Calculated properties

Crystal  Symmetry  Case  Method  Remark  Result  measured
a-Al0.6La0.34Ta0.06O1.56  -  -  r2SCAN+rVV10  a learned potential made the glass; this method failed its lab check; its conductivities tend to be low  Allen–Feldman thermal conductivity κAF at T = 100 K 0.390 W/mK; Allen–Feldman thermal conductivity κAF at T = 150 K 0.556 W/mK; Allen–Feldman thermal conductivity κAF at T = 200 K 0.679 W/mK; Allen–Feldman thermal conductivity κAF at T = 250 K 0.767 W/mK; Allen–Feldman thermal conductivity κAF at T = 400 K 0.912 W/mK; Allen–Feldman thermal conductivity κAF at T = 500 K 0.959 W/mK  -
wurtzite-stannite Cu2MgSiSe4  -  -  derived from AMSET without the carriers' screening of phonons (r2SCAN's bands fitted to HSE06's, with spin-orbit coupling), and from the phonons' Boltzmann equation (r2SCAN)  -  figure of merit zT at 600 K and optimal hole doping, with κl scaled from its 300 K value 0.248  -
cubic Laves phase CaRh2  -  -  r²SCAN  -  Rh 4d PDOS per atom integrated over occupied states 8.5; centre of gravity of the occupied Rh 4d states with respect to the Fermi energy -2.16 eV  -
skippenite (Bi2Se2Te)  R-3m, No. 166  uniaxial [0001] strain of +3.6%  rev-vdW-DF2  -  average volume per atom 31.4 A^3/atom  unstrained Bi2Se2Te (R-3m): volume 29.43 Å³/atom (diffraction)
InGaB3P5  Cm  -  r²SCAN  doubtful: the result may have an error that comes from the set-up or the analysis  average P-site bond length (first coordination sphere) 2.106 angstrom  -
orthorhombic Ba2AgSi3  Fddd, No. 70  (010) surface, top layer Ag (out of AgSi2), then Si, 2 Si (out of AgSi2), 4 Ba, AgSi2, Si, Si, AgSi2 and 4 Ba  r²SCAN  -  average surface stress (fxx + fyy)/2 (positive in tension) 0.3 N/m  -
rhombohedral Rh3Al4  R-3m, No. 166  (0001) surface, thickness t = 6.7 Å  r²SCAN  -  electronic density of states near the Fermi level (within about 0.2 eV) 0.477 states/eV per atom  -
trigonal Sr3Al3Ge2SbO14  P321, No. 150  -  r²SCAN  -  depth of the hole polaron level 2.18 eV; self-trapping energy of the hole polaron 0.85 eV  -